compound  symmetry  case  functional  remark  result  experiment
SrCa2Se3  P-3m1  N on Se's site, site 2d at 1/3 2/3 0.82  r2SCAN+rVV10 with HSE06 band edges  -  trap level Et − Ev (2+/0) 0.38 eV; trap depth Ec − Et (2+/0) 2.59 eV; trap level Et − Ev (0/-) 1.05 eV; trap depth Ec − Et (0/-) 1.92 eV  -
CrMoF5  P21/c, #14  -  r2SCAN+U  -  ⟨V_Bader⟩(Cr) 11.7 Å^3; ⟨V_Bader⟩(Mo) 13.2 Å^3; ⟨V_Bader⟩(F) 15.0 Å^3  -
BaSr2RuO6  P21/c  -  r2SCAN  -  d ln μ/d ln V of the magnetic moment μ 0.21; bulk modulus 94.8 GPa  -
VWSe2S2  P-6m2, #187  -  r2SCAN+rVV10  -  magnetic moment on the vanadium atom 0.99 μB; magnetic moment on the selenium atom -0.08 μB  -
α-MnAs  -  -  r2SCAN+rVV10  -  bulk modulus K 73 GPa  bulk modulus 28.8 GPa (single crystal, Reuss value from compliances measured by Dörfler and Bärner)
BaCaGe  Pnma, #62  -  r2SCAN  -  cell volume per atom 33.4 A^3/atom  -
Y2Ni4Al3  Cmce, #64  -  r2SCAN  -  average Bader charge of Y 1.60 e; average Bader charge of Ni -1.71 e; average Bader charge of Al 1.21 e  -
TlBa2(OH)7  C2/c, #15  -  r2SCAN  -  bulk modulus K 44 GPa  -
Sr3ZnSb2O9  P-3m1, #164  -  r2SCAN + SOC  -  undoped Seebeck coefficient at 900 K in the density-of-states scattering model -793 μV/K  -
yttrium hexaboride (111) with a sodium(110) overlayer  -  -  r2SCAN+rVV10  -  work of separation W_sep 0.82 J m-2; work of adhesion Wad (at most 2γ_metal) 0.53 J m-2; Young's contact angle 0 deg; interface spacing 2.29 Å  -
GaCrSe3  Pnma, #62  at 600 K  r2SCAN  -  frequency at 50% cumulative lattice thermal conductivity for 100 nm grains 60 cm^-1; frequency at 90% cumulative lattice thermal conductivity for 100 nm grains 103 cm^-1  -
VFe4Al3  P4/mmm, #123  -  MS-B86bl  doubtful: the average over energy may be far from the value at the Fermi level itself, and can even change the other way  spin polarization near EF -55.31 %  -
Sr6GaN5  P63/mcm, #193  -  r2SCAN + SOC  The undoped crystal's own electrons and holes change the coefficient by 10 μV/K or more up to 10¹⁹ per cm³ at 600 K and up to 10²⁰ at 900 K, and the second set's often at heavier doping and lower temperature too. Those values, of which some even have their sign reversed, hang on the gap, and on giving electrons and holes the same relaxation time. r2SCAN usually makes a gap too narrow. HSE06 gives these bands a gap of 1.17 eV  carrier concentration n = p in the undoped material at 300 K 8.4e+14 cm⁻³; carrier concentration n = p in the undoped material at 600 K 4.8e+17 cm⁻³; carrier concentration n = p in the undoped material at 900 K 5.7e+18 cm⁻³  -
Y8GaAs3Se4  R-3m, #166  -  r2SCAN  -  resistivity–mean free path product along the worst axis 29.3 ×10⁻¹⁶ Ω m²  -
Ti3Co2NiSi3  Cm, #8  +1.5% biaxial strain in the (001) plane, other dimensions held  optPBE-vdW  -  average DOS within approximately ±0.2 eV of the Fermi level 0.660 states/eV per atom  -
FrCsPtSb2  Cmcm  (100) surface  r2SCAN+rVV10  -  E_surf 0.33 J m-2  -
BaSr3Ge2  Pmc21, #26  -  r2SCAN  signs depend on the cell's orientation  piezoelectric matrix element d15 (strain-charge form) 12.8 pC/N; piezoelectric matrix element d24 (strain-charge form) -4.2 pC/N; piezoelectric matrix element d31 (strain-charge form) 2.1 pC/N; piezoelectric matrix element d32 (strain-charge form) -7.9 pC/N; piezoelectric matrix element d33 (strain-charge form) 8.1 pC/N  -
KNdP4O12  C2/c, #15  -  r2SCAN  -  B/G 1.15; longitudinal sound velocity 4.48 km s⁻¹; shear sound velocity 2.85 km s⁻¹; mean sound velocity vm 3.13 km s⁻¹; Debye temperature θD 390 K; κL,min 0.99 W m⁻¹ K⁻¹  -
Li4UO5  I4/m, #87  -  r2SCAN  -  U 6d PDOS per atom integrated over occupied states 1.8; occupied U 6d band centre relative to the VBM -3.43 eV; U 5f PDOS per atom integrated over occupied states 2.5; occupied U 5f band centre relative to the VBM -1.83 eV; O 2p PDOS per atom integrated over occupied states 4.8; occupied O 2p band centre relative to the VBM -2.10 eV  -
amorphous AlN  -  Si on Al's site  HSE06  this method failed its lab check in oxides; a learned potential made the glass  standard deviation of the (0/-1) trap level above EV among sites 0.39 eV; standard deviation of the (+1/-1) trap level above EV among sites 0.21 eV  -
SrB5C2N3  Cmcm, #63  -  r2SCAN  -  cell volume per atom 12.8 A^3/atom  -
HfFeIrGa  F-43m, #216  -  PBEsol+DMFT  -  max. long-lived d moment (PM state) 0.183 μB; max. d-shell μ_inst 1.671 μB; quasiparticle mass enhancement 1.439  -
MgIn6Ga2  Immm  -  r2SCAN  -  resistivity–mean free path product along the worst axis 13.5 ×10⁻¹⁶ Ω m²  -
Y2Rh3Al  R-3m, #166  -  r2SCAN  -  formation energy -0.95 eV per atom  -
La2Ir4Ga3Sn  P-4m2, #115  -  r2SCAN  -  interband contribution to ε2 at 0.5 eV 36; interband contribution to ε2 at 0.75 eV 35; interband contribution to ε2 at 1 eV 37; interband contribution to ε2 at 1.25 eV 25; interband contribution to ε2 at 1.5 eV 28; interband contribution to ε2 at 2 eV 21  -
sphalerite ZnTe  -  nearest-neighbor H_{i}–V_{Zn} pair  HSE06  v_Zn–H_i(-3) is lower with its parts further apart  pair binding energy (energy released on pairing) for (V_{Zn}–H_{i})^3- from V_{Zn}^2- + H_{i}^- -0.65 eV  -
vertical boron nitride/hafnium diselenide heterostructure of monolayers  -  -  r2SCAN+rVV10 with HSE06 band edges  -  conduction-band offset (BN minus HfSe2) 3.72 eV  -
Cs2RbPtO2  Pnnm, #58  -  r2SCAN+rVV10  -  E_above_hull 20 meV atom⁻¹; atomization energy per atom 3.44 eV per atom; ρ 6.01 g/cc; energy of formation including the spin-orbit interaction -1.070 eV per atom  -
Ta2MoIr  P4/mmm, #123  -  PET-OMat-S (machine-learned potential)  -  lowest optical-branch frequency at the BZ center (negative for an imaginary mode) 96.88 cm^-1  -
(Y0.625In0.375)2O3  Ia-3, #206  random mixed crystal  HSE06  -  bandgap calculated with spin–orbit coupling (SOC) 4.17 eV; calculated direct gap Eg^dir 4.28 eV; calculated bowing constant of the band gap 1.71 eV  -
LiGaGeO4  R-3, #148  -  r2SCAN shifted to the HSE06 gap  -  lowest photon energy with direct absorption coefficient α_dir ≥ 1 μm⁻¹ 5.00 eV; calculated onset–gap separation (E_onset − E_gap) 0.25 eV; lowest photon energy with direct absorption coefficient α_dir ≥ 10 μm⁻¹ 5.96 eV; direct-transition absorption coefficient α(589 nm) 0.00 per μm; η_max of an ideal 0.5 μm thick solar cell (direct transitions only) 0.0 %  -
Ti2V3Fe  R-3m  -  HSE12  -  calculated energy band gap 0.00 eV  -